Calculated properties

cubic CaSn3 [Pm-3m, cubic], compare: mixture; RPBE; GGA-RPBE atomic volume 28.25 A^3/atom; formation energy computed using the RPBE functional -0.338 eV atom⁻¹; vs expt.: volume = 26.49 Å³/atom (diffraction), formation enthalpy = -43 kcal/mol (298 K)